Computed values

formula  symmetry  method  PBEsol volume at 300 K including vibrational effects [A^3/atom]  lab value
SrB2C6  P6/mmm  PBEsol, at 300 K with vibrations  12.45  -
LiPrBr2  P63/mmc  PBEsol, at 300 K with vibrations  24.00  -
Y2Cu  Pnma  PBEsol, at 300 K with vibrations  23.95  -
MgPd6SnB  F-43m  PBEsol, at 300 K with vibrations  14.78  -
D024 TiPt3  P63/mmc  PBEsol, at 300 K with vibrations  14.95  TiPt3 (P-3m1): volume = 14.61 Å³/atom (diffraction)
La7Lu  P63/mmc  PBEsol, at 300 K with vibrations  33.43  -
L21 AgAuZn2  -  PBEsol, at 300 K with vibrations  15.49  volume = 15.60 Å³/atom (diffraction)
ScHfAl3C4  P63mc  PBEsol, at 300 K with vibrations  11.81  -
LuAu2Si2  I4/mmm  PBEsol, at 300 K with vibrations  17.93  -